According to r2SCAN+rVV10, HfGeTe4 (Cmc21) has a density of 7.10 g/cm³, an energy above competing phases of -20 meV/atom and a cohesive energy of 3.99 eV/atom. Measurements on it find a density of 7.35 g/cm³ (orthorhombic, 113 K, X-ray density).

At the r2SCAN+rVV10 level, tetragonal RaMgCl4 (I4_1/a) shows a density of 3.65 g/cm³, an energy above competing phases of 43 meV/atom and a cohesive energy of 4.01 eV/atom.

According to DFT-r2SCAN, tetragonal V2FeSi2 (P4/mbm) has a density of 5.60 g/cm³, a cohesive energy of 5.09 eV/atom and a states at Fermi level of 0.51 per eV per atom.

At the DFT-r2SCAN level, NaNbN2 (R-3m) shows a density of 5.031 g/cm³, a mean distance to the nearest neighbour of 2.204 Å, a lattice constant a of 3.125 Å, a lattice constant c of 16.85 Å and a mean distance from the Nb site to its 6 nearest neighbours of 2.109 Å. In experiments on it, a = 3.144, c = 16.942 Å (single crystal, single-crystal diffraction).

At the DFT-r2SCAN level, Ag2RuO2(AsO4) (P-1) shows a density of 5.96 g/cm³, an energy above competing phases of 34 meV/atom and a cohesive energy of 4.07 eV/atom.

According to DFT-r2SCAN, SrAl2S4 (P21) has a density of 2.58 g/cm³, an energy above competing phases of 37 meV/atom and a cohesive energy of 4.64 eV/atom.

According to r2SCAN+rVV10, K2ZnO2 (Ibam) has a density of 3.56 g/cm³, an energy above competing phases of -19 meV/atom and a cohesive energy of 3.37 eV/atom. Experiment gives it a density of 3.36 g/cm³ (orthorhombic).

According to DFT-r2SCAN, tetragonal LaRuBN (P4/nmm) has a density of 7.81 g/cm³, an energy above competing phases of 14 meV/atom and a states at Fermi level of 0.46 per eV per atom.

At the DFT-r2SCAN level, orthorhombic HfSCl (Pmmn) shows a density of 6.01 g/cm³, an energy above competing phases of 26 meV/atom, a cohesive energy of 5.41 eV/atom and a states at Fermi level of 0.33 per eV per atom.

According to r2SCAN+rVV10, triclinic Sr4Ni11O25 (P-1) has a density of 4.81 g/cm³ and a cohesive energy of 4.79 eV/atom.

According to DFT-r2SCAN, orthorhombic BaFe2O2S2 (Pmna) has a density of 4.11 g/cm³, an energy above competing phases of -36 meV/atom and a cohesive energy of 4.99 eV/atom.

According to DFT-PBE, α-cristobalite GeO2 (P4_12_12) has a density of 3.66 g/cm³, an energy above competing phases of 7 meV/atom and a cohesive energy of 4.91 eV/atom. Experiment gives GeO2 (phase not stated) a cohesive energy of 5.01 eV per atom (heats of formation). Experiment gives GeO2 (α, tetragonal, P42/mnm) a density of 6.239 g/cm³ (293 K).

According to DFT-PBE, GdFeO3-type BaZrS3 has a density of 4.27 g/cm³, an energy above competing phases of -18 meV/atom and a cohesive energy of 5.31 eV/atom.

At the r2SCAN+rVV10 level, monoclinic MgV2O3 (C2/m) shows a density of 5.03 g/cm³ and a cohesive energy of 5.88 eV/atom.

According to r2SCAN+rVV10, LiS4Cl (C2) has a density of 1.78 g/cm³, an energy above competing phases of 85 meV/atom and a cohesive energy of 3.16 eV/atom.

At the DFT-r2SCAN level, rhombohedral NaTaO2 (R3m) shows a density of 8.96 g/cm³, an energy above competing phases of 45 meV/atom and a cohesive energy of 6.09 eV/atom.

At the r2SCAN+U level, monoclinic NiFeF6 (P2_1/c) shows a density of 4.11 g/cm³ and an energy above competing phases of 21 meV/atom.

According to r2SCAN+U, triclinic Ag5Mn4O10 (P1) has a density of 6.75 g/cm³.

According to r2SCAN+rVV10, MgCoGe (P4/nmm) has a density of 5.74 g/cm³, an energy above competing phases of 2 meV/atom, a cohesive energy of 3.84 eV/atom and a states at Fermi level of 0.41 per eV per atom.

At the DFT-r2SCAN level, orthorhombic Hf2MnIr (Cmcm) shows a density of 15.24 g/cm³, a cohesive energy of 6.38 eV/atom and a states at Fermi level of 0.15 per eV per atom.

According to DFT-r2SCAN, monoclinic Cu5ScS4 (C2/m) has a density of 5.07 g/cm³, an energy above competing phases of 56 meV/atom and a cohesive energy of 4.21 eV/atom.

According to DFT-r2SCAN, cubic ThGeO4 (F-43m) (nonmagnetic calculation) has a density of 3.33 g/cm³ and a cohesive energy of 6.18 eV/atom. In experiments on ThGeO4 (scheelite (α), I41/a), the density is 7.98 g/cm³ (directly measured density).

According to DFT-r2SCAN, orthorhombic AcBN2 (Cmc2_1) has a density of 7.62 g/cm³, an energy above competing phases of 43 meV/atom and a cohesive energy of 6.28 eV/atom.

According to r2SCAN+rVV10, monoclinic LiBeB4N5 (C2/c) has a density of 2.12 g/cm³, an energy above competing phases of 29 meV/atom and a cohesive energy of 6.25 eV/atom.